First-principles data

[r2SCAN meta-GGA] YSi3 (I4/mmm, tetragonal): stiffness matrix element C33 = 178.4 GPa, stiffness matrix element C44 = 54.54 GPa, ν_H = 0.264, polycrystalline longitudinal elastic wave velocity v_l = 6.295 km/s, v_t (polycrystal) = 3.566 km/s, Debye temperature (elastic) = 453.4 K
[HSE06 hybrid DFT] Ca2Pb2AsP (P4mm, tetragonal): stiffness matrix element C33 = 69.19 GPa, stiffness matrix element C44 = 20.10 GPa, maximum zone-centre phonon frequency ω_max of the modelled cell = 312.1 1/cm, ν_H = 0.273, polycrystalline longitudinal elastic wave velocity v_l = 3.516 km/s, v_t (polycrystal) = 1.965 km/s
[DFT (PBEsol)] Sc3Au2Ag (P4/mmm, tetragonal): stiffness matrix element C33 = 143.6 GPa, stiffness matrix element C44 = 54.17 GPa, ν_H = 0.329, polycrystalline longitudinal elastic wave velocity v_l = 4.196 km/s, v_t (polycrystal) = 2.117 km/s, Debye temperature (elastic) = 264.6 K
[rVV10] tin disulfide (P4_2/nmc, tetragonal): stiffness matrix element C33 = 28.88 GPa, stiffness matrix element C44 = 12.83 GPa, ν_H = 0.304
[vdW-DF-cx] carbon dioxide (P4_2/mnm, tetragonal): stiffness matrix element C33 = 7.17 GPa, stiffness matrix element C44 = 5.10 GPa, ν_H = 0.283 [measured: CO2 (Pa-3): Poisson's ratio 0.26 (80 K)]
[SCAN] zinc-blende cadmium selenide (F-43m, cubic): stiffness matrix element C33 = 64.7 GPa, stiffness matrix element C44 = 23.8 GPa, stiffness matrix element C66 = 23.8 GPa
[DFT (PBEsol)] CsPtO6I (P312, trigonal): stiffness matrix element C33 = 56.01 GPa, stiffness matrix element C44 = 11.71 GPa, ν_H = 0.317, polycrystalline longitudinal elastic wave velocity v_l = 3.867 km/s, v_t (polycrystal) = 2.004 km/s, Debye temperature (elastic) = 256.6 K
[DFT (PBEsol)] V2CS (P63/mmc): stiffness matrix element C33 = 352.0 GPa, stiffness matrix element C44 = 147.7 GPa, ν_H = 0.263, polycrystalline longitudinal elastic wave velocity v_l = 8.325 km/s, v_t (polycrystal) = 4.722 km/s, Debye temperature (elastic) = 704.9 K
[HSE06 hybrid DFT] Mo4AgGeC2 (P-6m2): stiffness matrix element C33 = 297.7 GPa, stiffness matrix element C44 = 73.52 GPa, ν_H = 0.317, polycrystalline longitudinal elastic wave velocity v_l = 5.971 km/s, v_t (polycrystal) = 3.092 km/s, Debye temperature (elastic) = 432.9 K
[DFT (PBEsol)] TaNbPd (P4/nmm, tetragonal): stiffness matrix element C33 = 302.9 GPa, stiffness matrix element C44 = 67.94 GPa, directionally averaged bare plasma frequency = 4.948 eV, basal-plane Drude plasma energy ħω_p = 5.430 eV, Drude ħω_p (c-axis component) = 3.803 eV, (ρλ)_avg over directions = 10.05 10⁻¹⁶ Ω m²
[OFR2] zinc-blende ZnS (F-43m, cubic): stiffness matrix element C33 = 105 GPa, stiffness matrix element C44 = 47.7 GPa, stiffness matrix element C66 = 47.7 GPa [measured: C44 46.1 GPa (zincblende, 300 K)]
[OFR2] antifluorite magnesium germanide (Fm-3m, cubic): stiffness matrix element C33 = 123 GPa, stiffness matrix element C44 = 48.8 GPa, stiffness matrix element C66 = 48.8 GPa [measured: C44 46.5 GPa (sound velocities)]
[DFT (PBEsol)] Sc2NiAl4Si2 (I4/mmm, tetragonal): stiffness matrix element C33 = 227.8 GPa, stiffness matrix element C44 = 55.93 GPa, ν_H = 0.250, polycrystalline longitudinal elastic wave velocity v_l = 7.385 km/s, v_t (polycrystal) = 4.263 km/s, Debye temperature (elastic) = 556.3 K
[BLYP] cubic rubidium calcium fluoride: stiffness matrix element C33 = 95.3 GPa, stiffness matrix element C44 = 19.7 GPa, stiffness matrix element C66 = 19.7 GPa
[r²SCAN+rVV10] B2 cobalt aluminide (Pm-3m, cubic): stiffness matrix element C33 = 330 GPa, stiffness matrix element C44 = 162 GPa, stiffness matrix element C66 = 162 GPa
[DFT (PBEsol)] CaIr2Al3 (P4/mmm, tetragonal): stiffness matrix element C33 = 170.5 GPa, stiffness matrix element C44 = 89.66 GPa, ν_H = 0.228, polycrystalline longitudinal elastic wave velocity v_l = 5.244 km/s, v_t (polycrystal) = 3.114 km/s, Debye temperature (elastic) = 405.6 K